Computed values

Crystal  Space group  Case  observed  Theory  V/N [Å3/atom]
monoclinic CsK₂Ag₃C₆  C2/m  -  -  GGA-PBEsol  26
tetragonal Cs₂TlCd₂F₇  I4/mmm  -  -  r²SCAN  19
tetragonal InGa₂AlP₄  P4̄2m  -  -  GGA-PBEsol  21
monoclinic Y₆ScZn₂  C2/m  -  -  r²SCAN  27
Sc6NiRu2Ir3  C2/m  +3% uniaxial strain along [010]  -  r2SCAN+SOC  17
rhombohedral Y₂NiOs₃  R3̄m  -  -  r²SCAN  17
A15 Zr₃Au  -  -1% isotropic strain within the (110) plane  unstrained Zr3Au (Pm-3n): volume 20.64 Å³/atom (diffraction)  GGA-PBEsol  20
orthorhombic Y₂ScRh₃Ni₃In₃  Imm2  -  -  PET-OMAD-S (machine-learned potential)  17
Sr2FeTaO6  P21/c  -  volume 12.57 Å³/atom (diffraction)  r2SCAN+U  13
monoclinic Ba₃Zn₂As₂P₂  C2/m  -  -  r2SCAN+rVV10  27
orthorhombic Co₅Ir₂Ga  Amm2  -  -  r²SCAN  12
helvite (Be₃Mn₄Si₃O₁₂S)  -  -  volume 12.14 Å³/atom (diffraction)  SCAN  12
CuAl2-type iron digermanide  -  -  -  r²SCAN  14
orthorhombic Au₂AgGa  Pmc2₁  -  -  r²SCAN  18
rhombohedral ScZr₃Ni₈  R3m  -  -  r²SCAN  14
CdSe₀.₇₄₃S₀.₂₅₇  F4̄3m  random-alloy phase  -  r2SCAN+rVV10  27
tetragonal SnTi₂CGe₂  I4̄m2  -  -  DFT-LDA  20
triclinic Au₅YS₄  P1̄  -  -  GGA-PBEsol  21
tetragonal AgNi  P4/mmm  -  -  WC  14
trigonal RbScPuBr₆  P3̄1c  -  -  r2SCAN+rVV10  37
Li2SiSe3  Cmc21  -  -  r²SCAN  23
tetragonal BaInAu₂Zn  I4̄m2  -  -  MACE-MPA-0 (machine-learned potential)  25
Ba2Nb2O7  C2/m  -  -  MACE-MPA-0 (machine-learned potential)  21
Al2GeS  I-42d  -  -  r²SCAN  22
rhombohedral Tl₃ZrF₇  R3m  -  -  r²SCAN  19
HfMoAl  Cmcm  -  -  r²SCAN  18
Cs3NaU3S8  R-3m  -  -  r2SCAN+rVV10  31
CaRhSe3  Cmcm  +2% biaxial strain in the (001) plane  -  r²SCAN  21
tetragonal Fe₃CoMnNi  P4mm  -  -  MEAM (force field)  12
tetragonal CBrN  P4/nmm  -  -  DFT-LDA  21
trigonal CsRb₂At₃  P3̄m1  +0.5% isotropic strain within the (0001) plane  -  DFT-LDA  51
Sc3Te2  Pnma  -  -  r²SCAN  24